crystal & symmetry & system & functional & theoretical band gap E$_g$ [eV] & experiment \\
\hline
MgZnO2 & P3m1 & +3% uniaxial strain along [11-20] & GW (G0W0@PBEsol) & 3.4 & Mg0.5Zn0.5O (alloy): band gap = 4.5 eV (film, metastable solid solution) \\
La2FeCrO6 & P21/c & - & r2SCAN & 1.2 & - \\
Sc$_2$O$_2$(SO$_4$) & C222 & - & PBE0 & 6.4 & - \\
In$_2$AlNAs$_2$ & I$\bar{4}$m2 & - & HSE03 & 0.0 & - \\
Mg$_5$Po$_3$Te$_2$ & Cmc2$_1$ & - & r²SCAN+rVV10 & 2.2 & - \\
zirconium tetrachloride & Imma & - & r²SCAN+D4 & 2.6 & - \\
NaCl-type potassium bromide & - & - & r²SCAN+rVV10 & 5.0 & optical gap = 6.7 eV (lowest absorption peak) \\
WMoTe$_4$ & P$\bar{3}$m1 & -2% strain applied along the [0001] axis & rev-vdW-DF2 & 0.6 & - \\
Y$_2$NbB$_4$N & P6$_3$/mmc & - & r2SCAN & 0.0 & - \\
Rb$_3$SrLa$_3$Se$_7$ & R3m & - & HSE06 & 2.0 & - \\
sodium molybdate & Fd$\bar{3}$m & (111) plane strained biaxially by -0.75% & PBE0@PBE & 6.9 & unstrained Na2MoO4 (Fd-3m): optical gap = 4.57 eV (absorption edge from [F(R)hv]^2 plot, UV-Vis diffuse reflectance) \\
VB2 & R-3m & on the lattice of MoB2 & PBEsol & 0.0 & unstrained VB2 (phase not stated): band gap = 0 eV (metallic, no gap) \\
Ra$_2$PtI$_2$ & Pnma & - & HSE06 & 2.4 & - \\
PbFCl-type bismuth oxybromide & - & - & DD-RSH-CAM with spin-orbit coupling & 3.3 & band gap = 2.75 eV (indirect) \\
KCuSe & P6$_3$/mmc & - & HSE06 & 1.3 & - \\
MoRu2Al & Fm-3m & (110) surface, 6.4 Å film & PBEsol & 0.0 & - \\
6R-PbI2 & R-3m & - & HSE06 & 3.0 & PbI2 (P-3m1): band gap = 2.5 eV (earlier measurements by other methods) \\
3R-LaCuO$_2$ & - & - & PBE+U & 3.0 & - \\
B1 zirconium carbide & - & - & optB88-vdW & 0.0 & - \\
NaLi$_3$TiSe$_4$ & P$\bar{4}$3m & - & HSE06 & 3.1 & - \\
HeAlF₃ & Pm-3m, no. 221 & - & r²SCAN+rVV10 & 9.9 & - \\
wurtzite zinc oxide & - & -1% strain applied along the [0001] axis & PBEsol & 0.7 & unstrained ZnO (P63mc): band gap = 3.25 eV (direct) \\
LiAlSn$_2$Sb$_4$ & I$\bar{4}$ & - & HSE06 & 0.8 & - \\
rock-salt CaS & Fm-3m & - & GW (G0W0@LDA) & 4.1 & band gap = 4.4 eV \\